Simulation summary

Im-3m Mo(111) on Pnma Sb2Se3(100) by r2SCAN+rVV10 (remark: this method failed a lab check: work of separation) → work of separation 2.72 J m-2
PtGeSeS2 (space group C2/m) by r2SCAN+rVV10 → √⟨u_a²⟩ of Se at 298 K 0.136 Å, root-mean-square displacement of selenium atoms along b at 298 K 0.085 Å, rms vibrational amplitude of selenium in the c direction at 298 K 0.095 Å, √⟨u_a²⟩ of S at 298 K 0.150 Å, root-mean-square displacement of sulfur atoms along b at 298 K 0.086 Å, rms vibrational amplitude of sulfur in the c direction at 298 K 0.106 Å
zinc-blende CuI by HSE06+D3 → cell volume per atom 26.5 Å³ per atom [measured: volume = 27.74 Å³/atom (diffraction)]
CdVO3Cl (space group Pnma) by r2SCAN+rVV10 → formation energy per atom -2.10 eV/atom
monoclinic Cu2MgSiSeS3 (space group Cm), Mg vacancy by r2SCAN with HSE06 band edges → (1−/0) defect level above the top of the valence band 0.11 eV, (1−/0) defect level below the bottom of the conduction band 2.58 eV, (2−/1−) defect level above the top of the valence band 0.52 eV, (2−/1−) defect level below the bottom of the conduction band 2.17 eV
BaAlCuS3 (space group Cmcm) by HSE06 → calculated band-gap energy 1.74 eV
tetragonal intermetallic Ta4RhFe3 (space group P4/mmm), under +2.25% shear between [100] and [001] by HSE06 → calculated band-gap energy 0.00 eV
orthorhombic GeOF2 (space group Pnna) by r2SCAN and r2SCAN+rVV10 → static dielectric constant κ 4.1
cubic VC by HSE06 → formation energy per atom -0.57 eV/atom [measured: formation enthalpy = -105.1 kJ/mol, or -0.5446 eV/atom (B1, 298 K)]
orthorhombic Sn(SCN)F (space group Pnma), electron carriers by r2SCAN + spin-orbit coupling → Seebeck coefficient α for a doping density of 1e+18/cm³ at room temperature -638 μV/K, Seebeck coefficient α for a doping density of 1e+19/cm³ at room temperature -440 μV/K, Seebeck coefficient α for a doping density of 1e+20/cm³ at room temperature -242 μV/K, Seebeck coefficient α for a doping density of 1e+21/cm³ at room temperature -57 μV/K
Ba3Fe2InO9 (space group P-3m1) by HSE06 → calculated band-gap energy 0.00 eV
monoclinic scandium gallium bismuth sulfide ScGaBi2S6 (space group Pm) by r2SCAN+rVV10+SOC → cell volume per atom 24.6 Å³ per atom